Simulation summary

Crystal & Symmetry & Case & lab value & Theory & Sommerfeld coefficient γ [mJ/(mol K²)] \\
\hline
Sn2TiTe2Se4 & C2/m & - & - & PBEsol+DMFT & 9.288 \\
HfMoNb$_2$ & P4/mmm, tetragonal & - & - & PBEsol+DMFT & 13.312 \\
Hf$_3$Se$_7$TeTi & P3m1, trigonal & on the lattice of Hf3ZrSe7Te & - & PBEsol+DMFT & 2.89 \\
CoCrV$_2$ & P4/mmm, tetragonal & (110) face, 4.1 Å film & - & PBEsol+DMFT & 25.712 \\
C$_5$Hf$_4$V & - & film with its surfaces parallel to the (001) planes, about 11 Å thick ({100} on the underlying cubic axes), with Si for the outermost C & - & PBEsol+DMFT & 11.67 \\
C$_4$Cr$_2$TaW & C2/m, monoclinic & on the lattice of TaWV2C4 & - & PBEsol+DMFT & 35.016 \\
Ca$_3$RuS$_6$ & R$\bar{3}$c, rhombohedral & - & - & PBEsol+DMFT & 14.72 \\
B2 AlRu & Pm$\bar{3}$m, cubic & - & - & PBEsol+DMFT & 4.570 \\
TaRu & P4/mmm & -0.75% uniaxial strain along [001] & - & PBEsol+DMFT & 4.992 \\
MnGe & Pm-3m & on the lattice of MnSi & unstrained MnGe (P213): Sommerfeld coefficient = 16 mJ/(mol K²) & PBEsol+DMFT & 7.346 \\
Dy2CuO4 & I4/mmm, tetragonal & - & - & PBEsol+DMFT & 3.773 \\
ScTi3Co16Au4 & P-43m & - & - & PBEsol+DMFT & 338.9 \\
TaGeSb & - & (100) film, about 7 Å thick (on the ordered crystal's own axes), with Nb for the outermost Ta & - & PBEsol+DMFT & 10.896 \\
CoGaScZn & F$\bar{4}$3m, cubic & - & - & PBEsol+DMFT & 10.416 \\
OV & P4/nmm, tetragonal & - & - & PBEsol+DMFT & 5.540 \\
Ru$_4$Si$_3$Zr & P4/mmm, tetragonal & on the lattice of ZrRu4Al3 & - & PBEsol+DMFT & 3.264 \\
AlGaNi$_2$ & Fm$\bar{3}$m, cubic & - & - & PBEsol+DMFT & 4.188 \\
rhombohedral CuLaO$_3$ & - & +2% uniaxial strain along [11-20], other dimensions held & - & PBEsol+DMFT & 3.795 \\
Al$_2$GeMn & Cmcm, orthorhombic & +3% biaxial strain in the (010) plane, other dimensions held & - & PBEsol+DMFT & 10.808 \\
Ir4Co5 & I4/mmm & - & - & PBEsol+DMFT & 59.211 \\
NiRu2Cu2Al5 & Cm & - & - & PBEsol+DMFT & 11.40 \\
PbNi$_{2}$Dy & Fm$\bar{3}$m & - & - & PBEsol+DMFT & 9.204 \\
Co$_7$Nb$_6$ mu phase & - & -2% uniaxial strain along [0001] & - & PBEsol+DMFT & 54.03 \\
CoHfIrSc & F$\bar{4}$3m, cubic & +1% biaxial strain in the (110) plane & - & PBEsol+DMFT & 14.756 \\